First-principles data

Formula & Symmetry & Theory & Remark & Energy of formation [eV per atom] & experimental value \\
\hline
trigonal SrNiTeO$_{6}$ & P312, No. 149 & r2SCAN+rVV10 & - & -1.7 & - \\
rhombohedral Gd$_{6}$WO$_{12}$ & R$\bar{3}$, No. 148 & r²SCAN & - & -3.5 & Gd6WO12 (phase not stated): formation enthalpy -6410.3 kJ/mol, or -3.4968 eV/atom (298 K) \\
orthorhombic La$_{2}$RhAu & Amm2, No. 38 & HSE & doubtful: it includes the strain energy of another functional's geometry & -0.9 & - \\
Au2Ag2Sn & C2/c & PET-OMat-S (machine-learned potential) & - & -0.1 & - \\
tetragonal IrPdSn$_{4}$ & P4/mmm, No. 123 & r²SCAN & - & -0.3 & - \\
CsCl-type rhodium aluminide & - & r²SCAN & - & -1.2 & formation enthalpy -212.7 kJ/mol (powder, direct synthesis calorimetry) \\
NbRhPtPd & I-4m2 & LDA & - & -0.5 & - \\
monoclinic BiKrF$_{7}$ & P2$_{1}$/c, No. 14 & r2SCAN+rVV10 & - & -1.4 & - \\